GaCd2PN4 in Pmn21 was studied in DFT (r2SCAN) (remark: without LO-TO splitting), where its ω_max(Γ) equals 935 1/cm.
La2SnS5 in Pbam was studied in r2SCAN+rVV10, where its V/N equals 22.5 Å³/atom.
Within DFT (r2SCAN), ZnPd12Cr3 in P4/mmm is found to have a principal EFG component Vzz at the Zn site of 0.24 ×10²¹ V/m², a Zn-site field-gradient asymmetry parameter of 0.00, a Zn quadrupolar coupling magnitude of 0.707 MHz and a highest-frequency Zn NQR line of 0.212 MHz.
Within DFT (r2SCAN), GaPdSi in F-43m is found to have a V/N of 16.6 Å³/atom.
Within DFT (r2SCAN), ordered Cd0.25Zn0.25Hg0.5S0.25Te0.75 in Amm2 (-0.8% biaxial strain in the (001) plane) is found to have a lattice parameter a of 4.406 Å, a unit-cell parameter b of 8.825 Å, a c lattice constant of 12.71 Å, a density ρ of 6.675 g/cm³, an avg. NN distance rNN of 2.609 Å and a min. Te–1NN distance of 2.611 Å.
CaNb4O11 in P6322 was studied in DFT (r2SCAN) (remark: signs depend on the cell's orientation), where its r41^ion equals -2.15 pm/V.
CaNa2Cl4 in Pbam was studied in a hybrid's calculation of manganese's light (HSE06 ΔSCF on r2SCAN+U's structure, scaled to measurement), where its Mn²⁺ emission energy equals 2.05 eV.
Within DFT (r2SCAN), In5Ag2Mg4 in P2/m is found to have a 11 component of the elastic stiffness tensor in Voigt notation of 86.4 GPa, a 12 component of the elastic stiffness tensor in Voigt notation of 35.6 GPa, a 13 component of the elastic stiffness tensor in Voigt notation of 43.6 GPa, a 22 component of the elastic stiffness tensor in Voigt notation of 84.1 GPa, a 23 component of the elastic stiffness tensor in Voigt notation of 32.3 GPa and a 33 component of the elastic stiffness tensor in Voigt notation of 90.8 GPa.
Within hybrid DFT (HSE06), As on Si's site next to Mg on Si's site in alpha-quartz SiO2 in P3221 (remark: As_Si–Mg_Si(-3) has rearranged away from the named sites; the host may rearrange around As_Si–Mg_Si(-3); As_Si–Mg_Si(-3) may not be converged) is found to have a metastable (2−/3−) charge transition level above the VBM of 6.28 eV and a metastable (2−/3−) charge transition level below the CBM of 1.50 eV.
Within r2SCAN+rVV10, C12H12CdCl2N2 in C2/c is found to have a principal EFG component Vzz at the N site of -7.69 ×10²¹ V/m², a N-site field-gradient asymmetry parameter of 0.17, a N quadrupolar coupling magnitude of 3.80 MHz, a highest-frequency N NQR line of 3.01 MHz, a principal EFG component Vzz at the Cd site of 8.13 ×10²¹ V/m² and a Cd-site field-gradient asymmetry parameter of 0.29.
Within DFT (r2SCAN), AgPt2Y5 in I4/mcm is found to have a saturation magnetization of 0.039 T and a DOS spin polarization at EF of -2 %.
Within DFT (r2SCAN), Cu4PdHf in F-43m is found to have a heat of formation of -0.33 eV per atom.
Within hybrid DFT (HSE06), wurtsalt ZrZnN2 is found to have a calculated Eg^dir of 3.957 eV.
GeSi6C in R3m was studied in SevenNet-0 (machine-learned potential), where its lowest zone-center optical phonon frequency (negative if imaginary) equals 84.00 1/cm.
Within DFT (r2SCAN), LuSc2Ir3 in Cmmm (no spin) is found to have a heat of formation of -1.07 eV per atom.
Within r2SCAN+rVV10, C8H18N2S in P-1 is found to have a mean net atomic charge of C from Bader analysis of 0.08 e, a mean net atomic charge of H from Bader analysis of 0.01 e, a mean net atomic charge of N from Bader analysis of -1.40 e and a mean net atomic charge of S from Bader analysis of 1.90 e.
Within DFT (r2SCAN), Rh3As2 in P-3m1 (remark: without LO-TO splitting) is found to have an ω_max(Γ) of 245 1/cm.
Within hybrid DFT (HSE06), O on As's site in BaMgAsF in P4/nmm is found to have a (+/0) charge transition level above the VBM of 2.04 eV and a (+/0) charge transition level below the CBM of 0.16 eV.
ordered Cs1.5Rb0.5TlBr3 in C2/m was studied in r2SCAN+rVV10, where its Cs 5p electron count per atom (filled states) equals 6.0, its DOS-weighted average of E − E_VBM over occupied Cs 5p states equals -7.02 eV, its Rb 4p electron count per atom (filled states) equals 6.0, its DOS-weighted average of E − E_VBM over occupied Rb 4p states equals -9.34 eV, its Tl 6s electron count per atom (filled states) equals 2.0 and its DOS-weighted average of E − E_VBM over occupied Tl 6s states equals -3.26 eV.
IrY6Br10 in P-1 was studied in r2SCAN+rVV10 shifted to the HSE06 gap, where its calculated absorption onset relative to the band gap equals 0.10 eV, its direct absorption edge (α = 10 μm⁻¹) equals 1.75 eV, its α_direct at λ = 589 nm equals 16 per μm and its ideal PCE at 0.5 μm absorber thickness (direct transitions only) equals 9.0 %.
Within MS1, Ta substituting for Hf in CrHfSi in Pnma (1 in 8) (remark: doubtful: it includes the strain energy of another functional's geometry) is found to have an energy of substitution of 0.53 eV.
A (111)-oriented surface of Nb2C in Pbcn (outermost layer Nb, subsurface Nb, Nb and 2 C) was studied in DFT (r2SCAN), where its surface energy per unit area equals 2.75 J m⁻².
I-42d CuAlTe2(110) on a P42/mnm GeO2(100) substrate was studied in r2SCAN+rVV10 with HSE06 band edges, where its VBM of CuAlTe2 relative to GeO2 equals 3.36 eV and its CBM of CuAlTe2 relative to GeO2 equals 1.72 eV.
Within r2SCAN+rVV10, monolayer PdSe2 on a Bi(01-12) electrode is found to have an unrelaxed work of adhesion of 0.388 J m⁻², a WF of the contact of 4.068 eV and a vacuum-level shift ΔE_vac upon sheet adsorption of 0.374 eV.